With r2SCAN, we obtain for Ni substituting for Sn in kesterite Cu2ZnSnSe4 in I-4 (1 in 5) an a-axis lattice constant of 5.655 angstrom, a cell length c of 11.31 angstrom, a mean dopant–neighbour distance over the 4 closest atoms of 2.355 angstrom and a per-atom volume change ΔV/V0 of -2.169 %.
Calculations on SnTa2TiO8 in P2/m, No. 10 (at 7.5 gigapascals) with r2SCAN yield an a-axis lattice constant of 4.743 angstrom, a b of 3.041 angstrom, a cell length c of 9.435 angstrom, a crystallographic density Dx of 8.012 g/cc, a nearest-neighbor distance averaged over all atoms of 1.985 angstrom and a ⟨d⟩ from the Sn site to its 6 NNs of 2.043 angstrom.
With r2SCAN, we obtain for GeSi4 in I41/a an a-axis lattice constant of 8.670 angstrom and a cell length c of 5.484 angstrom.
Calculations on Ga2Al2PSb2As in C2, No. 5 with HSE06 yield an a-axis lattice constant of 8.300 angstrom, a b of 11.66 angstrom, a cell length c of 5.868 angstrom, a crystallographic density Dx of 4.487 g/cc, a nearest-neighbor distance averaged over all atoms of 2.467 angstrom and a conventional unit-cell parameter β of 135.0 degrees.
With PBE0, we obtain for Bi3O4Cl in C2/c an a-axis lattice constant of 19.501 angstrom, a b of 5.708 angstrom, a cell length c of 5.757 angstrom and a beta of 105.38 degrees.
With vdW-DF-cx, we obtain for La2ZrS5 in Pnma, No. 62 an a-axis lattice constant of 11.312 angstrom, a b of 8.215 angstrom and a cell length c of 7.323 angstrom. Measurements on it find a = 11.478, b = 8.201, c = 7.38 Å (100 K, diffraction, on the paper's own axes).
With HSE06, we obtain for chalcopyrite AgGaS2 in I-42d (+1.5% biaxial strain in the (110) plane) an a-axis lattice constant of 5.777 angstrom, a cell length c of 10.62 angstrom, a crystallographic density Dx of 4.531 g/cc, a nearest-neighbor distance averaged over all atoms of 2.367 angstrom, a minimum first-shell distance around Ag of 2.574 angstrom and a longest center-to-vertex distance in the Ag coordination polyhedron of 2.598 angstrom. In the lab, unstrained AgGaS2 (chalcopyrite, I-42d) shows a = 5.756, c = 10.299 Å (301 K, X-ray powder diffraction) and a density of 4.72 g/cm³ (X-ray).
Calculations on Hf4ZnInC2 in P-6m2, No. 187 with r2SCAN yield an a-axis lattice constant of 3.286 angstrom and a cell length c of 14.50 angstrom.
Calculations on substitutional aluminum on the zinc site (Al_Zn) in Hf4ZnInN2 in P-6m2, No. 187 (1-in-4 replacement) with r2SCAN yield an a-axis lattice constant of 3.229 angstrom, a cell length c of 14.30 angstrom, a mean dopant–neighbour distance over the 12 closest atoms of 3.067 angstrom and a per-atom volume change ΔV/V0 of 0.205 %.
Calculations on C6H16B2Cl4N2 in P-1, No. 2 (under biaxial strain of +1.5% in the (001) plane) with HSE06+D3 yield an a-axis lattice constant of 6.507 angstrom, a b of 7.044 angstrom, a cell length c of 7.773 angstrom, a crystallographic density Dx of 1.522 g/cc, a nearest-neighbor distance averaged over all atoms of 1.247 angstrom and a minimum first-shell distance around C of 1.084 angstrom.
Calculations on HfAg3 in P4/nmm with r2SCAN yield an a-axis lattice constant of 3.219 angstrom and a cell length c of 14.30 angstrom.
With r2SCAN, we obtain for CrPd9Ag2 in P4/mmm (spins ferromagnetic) an a-axis lattice constant of 3.944 angstrom, a cell length c of 11.77 angstrom, a crystallographic density Dx of 11.12 g/cc and a nearest-neighbor distance averaged over all atoms of 2.759 angstrom.
With r2SCAN, we obtain for NbTi3O8 in Cm an a-axis lattice constant of 10.32 angstrom, a b of 3.848 angstrom and a cell length c of 7.694 angstrom.
With r2SCAN, we obtain for substitutional lead on the vanadium site (Pb_V) in scheelite-type LuVO4 (1-in-4 replacement) an a-axis lattice constant of 5.083 angstrom, a cell length c of 10.98 angstrom, a mean dopant–neighbour distance over the 4 closest atoms of 2.046 angstrom and a per-atom volume change ΔV/V0 of 4.538 %.
Calculations on substitutional silicon on the palladium site (Si_Pd) in δ-Pd2Al3 (1-in-18 replacement) with r2SCAN yield an a-axis lattice constant of 4.232 angstrom, a cell length c of 5.140 angstrom, a mean dopant–neighbour distance over the 11 closest atoms of 2.724 angstrom and a per-atom volume change ΔV/V0 of 0.265 %.
With r2SCAN, we obtain for Hg2Zn3Se4Te in R3m an a-axis lattice constant of 4.209 angstrom, a cell length c of 51.92 angstrom, a crystallographic density Dx of 6.510 g/cc, a nearest-neighbor distance averaged over all atoms of 2.539 angstrom, a minimum first-shell distance around Hg of 2.640 angstrom and a longest center-to-vertex distance in the Hg coordination polyhedron of 2.656 angstrom.
Calculations on NbPt3 in P21/m with SCAN yield an a-axis lattice constant of 4.871 angstrom, a b of 5.523 angstrom, a cell length c of 9.288 angstrom and a beta of 100.84 degrees. In the lab, it shows b = 5.537 Å (on the paper's own axes).
Calculations on HgCoC4N4Se4 in I-4, No. 82 (under biaxial strain of +0.8% in the (001) plane) with HSE06 yield an a-axis lattice constant of 11.43 angstrom, a cell length c of 5.315 angstrom, a crystallographic density Dx of 3.252 g/cc, a nearest-neighbor distance averaged over all atoms of 1.508 angstrom, a minimum first-shell distance around C of 1.158 angstrom and a longest center-to-vertex distance in the C coordination polyhedron of 1.158 angstrom. In the lab, unstrained HgCoC4N4Se4 (I-4) shows a = 11.281, c = 4.621 Å (213 K, diffraction).
Calculations on CsVSe2 in C2/c, No. 15 with r2SCAN yield an a-axis lattice constant of 7.800 angstrom, a b of 12.90 angstrom, a cell length c of 6.041 angstrom, a crystallographic density Dx of 4.053 g/cc, a nearest-neighbor distance averaged over all atoms of 2.748 angstrom and a conventional unit-cell parameter β of 112.8 degrees.
Calculations on Cd4HgS4Se in Cm with HSE06 yield an a-axis lattice constant of 21.84 angstrom, a b of 4.204 angstrom, a cell length c of 5.938 angstrom, a crystallographic density Dx of 5.426 g/cc, a nearest-neighbor distance averaged over all atoms of 2.559 angstrom and a conventional unit-cell parameter β of 105.8 degrees.
With r2SCAN, we obtain for substitutional tin on the arsenic site (Sn_As) (site 3 of 6) in In2GaAs3 in Pm, No. 6 (1-in-12 replacement) an a-axis lattice constant of 7.400 angstrom, a b of 4.187 angstrom, a cell length c of 10.45 angstrom, a mean dopant–neighbour distance over the 4 closest atoms of 2.708 angstrom and a per-atom volume change ΔV/V0 of 1.887 %.
Calculations on FeAlSi2 in Cmcm with r2SCAN yield an a-axis lattice constant of 3.478 angstrom, a b of 8.324 angstrom, a cell length c of 7.070 angstrom, a crystallographic density Dx of 4.510 g/cc, a nearest-neighbor distance averaged over all atoms of 2.350 angstrom and a minimum first-shell distance around Al of 2.355 angstrom.
With r2SCAN, we obtain for CdHg2Zn2Se5 in I-4m2 (-1% biaxial strain in the (001) plane) an a-axis lattice constant of 4.152 angstrom, a cell length c of 30.55 angstrom, a crystallographic density Dx of 6.554 g/cc, a nearest-neighbor distance averaged over all atoms of 2.557 angstrom, a minimum first-shell distance around Hg of 2.658 angstrom and a longest center-to-vertex distance in the Hg coordination polyhedron of 2.660 angstrom.
With PBEsol, we obtain for Co4PtPd2Ni3 in P4mm an a-axis lattice constant of 2.582 angstrom, a cell length c of 17.80 angstrom, a crystallographic density Dx of 11.47 g/cc, a nearest-neighbor distance averaged over all atoms of 2.486 angstrom, a minimum first-shell distance around Pt of 2.582 angstrom and a longest center-to-vertex distance in the Pt coordination polyhedron of 2.815 angstrom.